Computed values

Ba4As2Te (I41/amd) was studied in hybrid DFT (HSE06), where its calculated lowest direct bandgap equals 1.26 eV, its calculated Eg (with SOC) equals 1.25 eV and its calculated smallest direct gap including spin–orbit coupling (SOC) equals 1.25 eV. Sr2Ca(BO3)2 (C2/m) was studied in hybrid DFT (HSE06), where its calculated lowest direct bandgap equals 5.69 eV. Cs2Sr2BiSb (P4mm) was studied in hybrid DFT (HSE06), where its calculated lowest direct bandgap equals 1.72 eV, its calculated Eg (with SOC) equals 1.31 eV and its calculated smallest direct gap including spin–orbit coupling (SOC) equals 1.31 eV. Na2Ga2O2SeS (Pm) was studied in hybrid DFT (HSE06), where its calculated lowest direct bandgap equals 3.57 eV and its calculated Eg (with SOC) equals 3.49 eV. Within hybrid DFT (HSE06), SrZrN2 (R-3m) is found to have a calculated lowest direct bandgap of 1.72 eV, a density ρ of 5.95 g/cm^3 and an energy relative to competing phases of 11 meV atom⁻¹. Within DFT (r2SCAN), Pr2O2S (P-3m1) (remark: 4f levels left out) is found to have a calculated lowest direct bandgap of 3.88 eV. Rb2TlScF6 (R-3) was studied in hybrid DFT (HSE06), where its calculated lowest direct bandgap equals 6.22 eV, its calculated Eg (with SOC) equals 5.92 eV and its calculated smallest direct gap including spin–orbit coupling (SOC) equals 5.92 eV. Experimentally, RbF (NaCl structure, Fm-3m) has a band gap of 10.3 eV. RbF (I4_1/amd) was studied in hybrid DFT (HSE06), where its calculated lowest direct bandgap equals 7.72 eV. C14H14CoN2O8 (P-1) was studied in hybrid DFT (HSE06), where its calculated lowest direct bandgap equals 2.54 eV. As measured, CdCl2 (R-3m) has a band gap of 6.4 eV (single crystal, near-normal-incidence reflectance). CdCl2 (R-3m) (geometry from r2SCAN plus rVV10 nonlocal correlation) was studied in B3LYP (remark: it relaxed far from the starting structure), where its calculated lowest direct bandgap equals 5.35 eV. MnScF6 (C2/c) was studied in r2SCAN+U, where its calculated lowest direct bandgap equals 0.67 eV. RbNpH2Cl8 (P-1) was studied in hybrid DFT (HSE06), where its calculated lowest direct bandgap equals 2.68 eV. Experiment gives LuVO4 (I41/amd) a band gap of 3.87 eV (luminescence excitation spectra). Experiment gives LuVO4 (zircon type, I41/amd) a density of 6.23 g/cm³. Within hybrid DFT (HSE06), scheelite-type LuVO4 is found to have a calculated lowest direct bandgap of 4.33 eV, a density ρ of 7.06 g/cm^3 and an energy relative to competing phases of 44 meV atom⁻¹. Na4Ca2MgSi2N6 (C2/m) was studied in hybrid DFT (HSE06), where its calculated lowest direct bandgap equals 3.56 eV. Na2MgGeBr6 (R3) was studied in hybrid DFT (HSE06), where its calculated lowest direct bandgap equals 4.13 eV and its calculated Eg (with SOC) equals 3.90 eV. BiInTe (Pnma) was studied in hybrid DFT (HSE06), where its calculated lowest direct bandgap equals 0.96 eV, its calculated Eg (with SOC) equals 0.35 eV and its calculated smallest direct gap including spin–orbit coupling (SOC) equals 0.36 eV.